Calculated properties

Measurements on Na2Se (Fm-3m) find a volume of 26.31 Å³/atom (diffraction). At the self-consistent phonons (a learned potential corrected by r2SCAN, on DFT's structure as the potential relaxed it when warm) level, antifluorite Na2Se (temperature: 300) shows a minimum static SCPH frequency in the supercell at room temperature with a machine-learned potential corrected to r2SCAN of 47 cm⁻¹, a SCPH static frequency of the lowest cell-doubling phonon at room temperature with an r2SCAN-corrected MLIP of 67 cm⁻¹, a static frequency of the lowest-lying zone-centre optic mode at room temperature by SCPH with an interatomic potential corrected to the r2SCAN level of 151 cm⁻¹, a static ω of the lowest optical phonon at Γ (if polar, T = 300 K, SCPH, r²SCAN-corrected ML potential) of 151 cm⁻¹, a SCPH anharmonicity parameter σ at room temperature with an interatomic potential corrected to the r2SCAN level of 0.30 and a volume at room temperature from SCPH with an r2SCAN-corrected machine-learned potential of 26.66 Å³/atom.